Calculations on ZrCo5 [F-43m] with SevenNet-l3i5 (machine-learned potential) yield a ΔE$_{f}$ of -0.13 eV/atom.
Calculations on Al$_{3}$MnTi$_{6}$ [P2$_{1}$/m] with r2SCAN meta-GGA yield a ΔE$_{f}$ of -0.29 eV/atom.
Calculations on ZnAgCr$_{4}$Te$_{8}$ [F-43m] with PET-OMat-S (machine-learned potential) yield a ΔE$_{f}$ of -0.26 eV/atom.
Calculations on orthorhombic AgCNS with r2SCAN meta-GGA yield a ΔE$_{f}$ of 0.18 eV/atom. Measurements on AgCNS (C2/c) find a formation enthalpy of 88 kJ/mol (298 K).
With HSE06 hybrid DFT, we obtain for Ti$_{5}$Li$_{4}$O$_{12}$ [C2/c] a ΔE$_{f}$ of -2.95 eV/atom.
With r2SCAN meta-GGA, we obtain for Cu5InO4 [P2/c] a ΔE$_{f}$ of -0.75 eV/atom.
Calculations on Zn$_{5}$SSe$_{3}$Te [Imm2] with r2SCAN meta-GGA yield a ΔE$_{f}$ of -0.79 eV/atom.
Calculations on TiBaLi$_{2}$O$_{4}$ [I-42m] with DFT-LDA (remark: doubtful: it includes the strain energy of another functional's geometry) yield a ΔE$_{f}$ of -2.93 eV/atom.
Calculations on AgCuIr [P4/nmm] with r2SCAN meta-GGA yield a ΔE$_{f}$ of 0.08 eV/atom.
With r2SCAN meta-GGA, we obtain for In5P2Sb3 [I-4m2] a ΔE$_{f}$ of -0.25 eV/atom.
With r²SCAN+rVV10, we obtain for C$_{15}$H$_{12}$AuNO$_{2}$ [P-1] a ΔE$_{f}$ of -0.04 eV/atom.
With r2SCAN meta-GGA, we obtain for Rh$_{4}$YSi$_{2}$ [Pnma] a ΔE$_{f}$ of -1.00 eV/atom.
Calculations on ZnBiO$_{2}$F [P4mm] with r2SCAN meta-GGA yield a ΔE$_{f}$ of -1.79 eV/atom.
Calculations on Ni5Zn2Si [I4/mmm] with r2SCAN meta-GGA yield a ΔE$_{f}$ of -0.31 eV/atom.
Calculations on Ba2NiCuN [P4/mmm] with r2SCAN meta-GGA yield a ΔE$_{f}$ of -0.29 eV/atom.
Calculations on Os2OF8 [C2/m] with r²SCAN+rVV10 yield a ΔE$_{f}$ of -1.82 eV/atom.